Q: What does DFT (LDA) give for S substituting for As (S_As) (site 1 of 3) in As3Ga3In2Sb2 [R3m] (doped with 11.1% sulfur)?
A: The theoretical HOMO-LUMO energy gap ΔEHL is 0.000 eV.

When unstrained AsB (zinc blende, F-43m) is measured, the smallest direct gap is 4.12 eV (300 K, spectroscopic ellipsometry).
Q: What does WC give for cubic AsB [F-43m] (under uniaxial strain of -0.75% in the [110] direction)?
A: The theoretical min. direct gap is 3.144 eV.

Task: estimate the r2SCAN+D3(BJ) result for a neutral missing Sc atom (v_Sc) in Al2GaN6Sc3 [R3] (simulation box of 24 atoms).
Answer: net magnetic moment of the simulation cell (spin only) 3 μ_B and largest single-site spin moment (m_max) 0.601 μ_B

Task: estimate the derived from a calculation of effective masses (r2SCAN on HSE06+D3's structure, without spin-orbit coupling) result for AsHSi [P3m1].
Answer: ⟨mh*⟩ parallel to the layers (r²SCAN) 1.56 mₑ